Computed values

Crystal  Symmetry  System  Functional  Result  expt.
PtP  R-3m, #166  (0001) in-plane biaxial strain of -4.5%  PBEsol  volume 16.3 Å³ per atom  -
Ag3GeBr2F6  C2/m, #12  -  r2SCAN  volume 16.8 Å³ per atom  -
BiS2  C2/m  -  HSE06  calculated band gap 1.75 eV  BiS2 (monoclinic high-pressure phase, C2/m): band gap = 1.1 eV (powder, UV-Vis-NIR spectroscopy)
Sc4NbV3Si4  I-42m, #121  -  PBEsol  energy of formation -0.67 eV per atom  -